First-principles data

filled skutterudite LaFe4P12 / r2SCAN / shear elastic modulus 130 GPa / Young's modulus E 309 GPa / Poisson's ratio (μ) 0.19 / density ρ 5.13 g/cm^3 / B 164 GPa / universal anisotropy index (5G_V/GR + KV/KR − 6) 0.01; vs experimental value: density = 5.08 g/cm³ (X-ray density, X-ray diffraction), bulk modulus = 150 GPa (powder, high-pressure synchrotron XRD)
BiMg2FeO6 (R3) / r2SCAN+U / shear elastic modulus 85.0 GPa / Young's modulus E 217 GPa / Poisson's ratio (μ) 0.27 / density ρ 6.11 g/cm^3 / B 160 GPa / universal anisotropy index (5G_V/GR + KV/KR − 6) 0.05
MnGe (P6/mmm) / r2SCAN / shear elastic modulus 84.4 GPa / Young's modulus E 207 GPa / Poisson's ratio (μ) 0.23 / density ρ 6.96 g/cm^3 / B 127 GPa / universal anisotropy index (5G_V/GR + KV/KR − 6) 0.22; vs experimental value: MnGe (cubic B20, P213): bulk modulus = 106 GPa (powder, neutron diffraction under pressure)
C22H26CdN8O6 (P-1) / r2SCAN+rVV10 / shear elastic modulus 5.7 GPa / Young's modulus E 15.4 GPa / Poisson's ratio (μ) 0.36 / density ρ 1.79 g/cm^3 / B 17.6 GPa / universal anisotropy index (5G_V/GR + KV/KR − 6) 5.8